First-principles data

crystal & symmetry & system & method & mean atomic volume [Å³/atom] & experiment \\
\hline
Sr3Mn2Sc2As2O5 & #139 & - & DFT-HSE06 & 16.8 & - \\
BaRu2SiP & #107 & - & mBEEF & 20.2 & - \\
IrGe & Pnma & - & DFT-r2SCAN & 15.6 & volume 15.37 Å³/atom (diffraction) \\
half-Heusler ScAuSn & #216 & -2% uniaxial strain along [001] & PET-OMat-S (machine-learned potential) & 22.9 & unstrained ScAuSn (F-43m): volume 22.04 Å³/atom (diffraction) \\